Calculated properties

Q: What does VASP (PBE, half hole) give for the +0.5%-strained H₃CO–Si(O)(O)–Si(O)–CH₃ dimer configuration?
A: The O 1s chemical shift is 0.34 eV, the Si 2p core-level shift of the left atom is 2.49 eV and the Si(2p) core-electron binding energy shift at the right atom is 0.81 eV.

Task: estimate the r²SCAN result for Na2YCo3O8 [R-3m].
Answer: crystal density 4.68 g cm⁻³, energy above the convex hull of competing phases 144 meV atom⁻¹, cohesive energy of the solid 4.82 eV/atom and DOS(E_F) 0.25 per eV per atom

Q: What does r²SCAN give for MnZnS₂ [P3m1, No. 156]?
A: The maximum local magnetic moment is 4.11 μ_B, the magnetisation μ_0M is 0.00 T and the energy gain of the FM state over the most stable alternative spin configuration is -196 meV per magnetic atom.

Task: estimate the Boltzmann equation in PET-OMat, on a structure that the potential relaxed and DFT didn't result for CuDyPbS₃ [Pnma, No. 62] (temperature: 300).
Answer: Tr(κ_L)/3 at 300 K (BTE, ML interatomic potential) 0.62 W/mK, lattice contribution to the thermal conductivity at 300 K, maximum over all directions (Boltzmann transport, machine-learnt potential) 0.97 W/mK, smallest principal value of the MLIP-based BTE lattice thermal conductivity tensor at 300 K 0.33 W/mK, highest-to-lowest directional ratio of lattice thermal conductivity κ_l at 300 K obtained by solving the BTE with a machine learning potential (MLP) 2.95, isotropic average of κ_l at 300 K in the absence of isotopic disorder (MLFF-based Boltzmann transport calculation) 0.62 W/mK and avg. phonon linewidth/frequency (300 K, BTE, ML potential) 6.2 %

Task: estimate the GGA-PBEsol result for frankdicksonite (BaF₂) (at 4 GPa).
Answer: lowest zone-center optical phonon frequency (negative if imaginary) 211.2 cm^-1, directionally averaged lattice thermal conductivity κ_L at 300 K 13.94 W/mK and Tr(κ_L)/3 at 300 K with zero isotopic mass variance 14.01 W/mK
Measurements on BaF2 (fluorite, Fm-3m) at ambient pressure find a thermal conductivity of 0.11 W/(cm K), or 11 W/(m K) (single crystal, 323 K).

Q: What does GW (G0W0 from PBE) give for CuPt-ordered In₀.₅Al₀.₅P?
A: The calculated direct band gap is 2.377 eV.
In the lab, In0.5Al0.5P (zincblende random alloy, F-43m) shows a smallest direct gap of 2.6 eV (film, low-temperature optical absorption).

Q: What does r²SCAN give for Al₃Pd₂Ca [P6/mmm, No. 191]?
A: The discrepancy between the Pd d states below E_F and those of Cu is 0.77 eV.

Q: What does GGA-PBE give for VLiNa₂O₄ [Pc, No. 7]?
A: The crystal density is 2.56 g cm⁻³, the energy above the convex hull of competing phases is 0 meV atom⁻¹ and the cohesive energy of the solid is 4.95 eV/atom.

Task: estimate the r²SCAN result for ScMg₂SbO₆ [R3, No. 146].
Answer: formation energy per atom -2.73 eV/atom

Q: What does SCAN give for ReWTaAsP₂ [Cm, No. 8] (remark: doubtful: it includes the strain energy of another functional's geometry)?
A: The formation energy per atom is -0.26 eV/atom.

Q: What does r²SCAN give for NaNCO [R3m, No. 160] (biaxially strained by -2% in the (112̄0) plane)?
A: The energy difference ΔE with respect to the unstrained lattice is 3.008 meV atom⁻¹ and the mean biaxial stress (tension positive) is -1.574 GPa.

Q: What does GGA-PBEsol give for rock-salt PbTe?
A: The formation energy per atom is -0.37 eV/atom.
In experiments on PbTe (Fm-3m), the formation enthalpy is -70.7 kJ/mol (298 K).

Task: estimate the GGA-PBE result for RbZr2F9 [P-3m1].
Answer: atomic volume 23.2 Å3/atom

Q: What does DFT-LDA give for In2O2ClBr [Pmm2]?
A: The lowest zone-center optical phonon frequency (negative if imaginary) is 51.32 cm^-1.

Task: estimate the GGA-PBE result for perovskite ScCeO₃.
Answer: formation energy per atom -3.42 eV/atom

Q: What does r²SCAN give for KNaAg2O4 [Pmmn]?
A: The bulk modulus K is 41 GPa.